Computed values

Calculations on B9C2N9 [No. 1] with r2SCAN+rVV10 yield a volume of 9 Å³ per atom.
With r2SCAN+rVV10, we obtain for Te4Se [P3121] a volume of 33 Å³ per atom.
Calculations on BC3Nb3 [No. 44] with BEEF-vdW yield a volume of 11 Å³ per atom.
Calculations on AlGaRh2 [No. 164] ((3+3) SL) with PET-MAD-S 1.6 (machine-learned potential) yield a volume of 13 Å³ per atom.
With DFT (LDA), we obtain for AgHf2Pd3 [No. 99] a volume of 16 Å³ per atom.
With PET-OMat-S (machine-learned potential), we obtain for Cu3Ta2 [No. 139] a volume of 14 Å³ per atom.
With DFT-HSE06, we obtain for Ni2PdPt [No. 123] a volume of 14 Å³ per atom.
As measured, Ga2Th (I41/amd) has a volume of 21.95 Å³/atom (diffraction). With DFT-r2SCAN, we obtain for Ga2Th [No. 141] a volume of 22 Å³ per atom.
With r2SCAN+U, we obtain for Cu6LaO8Tl [No. 225] a volume of 13 Å³ per atom.
Experiment gives BaCrF6 (R-3m) at ambient pressure a volume of 13.83 Å³/atom (diffraction). Calculations on BaCrF6 [No. 166] (P = 8 GPa) with SOGGA11 yield a volume of 15 Å³ per atom.
Calculations on Pb3TaF11 [Fmmm] with r2SCAN+rVV10 yield a volume of 14 Å³ per atom.
With DFT-HSE06, we obtain for AlCuMgNi [No. 216] a volume of 13 Å³ per atom.
With DFT-r2SCAN, we obtain for AgAsO2 [No. 61] a volume of 17 Å³ per atom.
Calculations on FeCoAl2 [Fm-3m] (at 15 GPa) with DFT-HSE06 yield a volume of 11 Å³ per atom.
Calculations on Ba3CaMg [Pm-3m] with DFT-r2SCAN yield a volume of 52 Å³ per atom.
Calculations on AgBi8Cu3Pt4 [No. 164] with DFT-PBEsol yield a volume of 22 Å³ per atom.
With r2SCAN+U, we obtain for a random alloy of Mg0.875Ni0.125TiO3 [No. 148] a volume of 10 Å³ per atom.
In experiments on KLiSi2O5 (P21), the volume is 12.99 Å³/atom (150 K, diffraction). With DFT-HSE06, we obtain for KLiSi2O5 [P21] a volume of 13 Å³ per atom.
Calculations on MgBeSi2As4 [I-4] with DFT-r2SCAN yield a volume of 21 Å³ per atom.
With r2SCAN+D3(BJ), we obtain for Pt2Te2Se5S3 [P1] a volume of 24 Å³ per atom.
With r2SCAN+rVV10, we obtain for Cl6RuTl [No. 166] a volume of 25 Å³ per atom.
With r2SCAN+D3(BJ), we obtain for AgO7S2Ta [No. 63] ((100) in-plane biaxial strain of -1.6%) a volume of 13 Å³ per atom.
With DFT-r2SCAN, we obtain for P2SeY3 [No. 71] a volume of 23 Å³ per atom.
In experiments on NiS2 (Pa-3), the volume is 15.32 Å³/atom (295 K, diffraction). With DFT-r2SCAN, we obtain for pyrite-type nickel disulfide [No. 205] a volume of 15 Å³ per atom.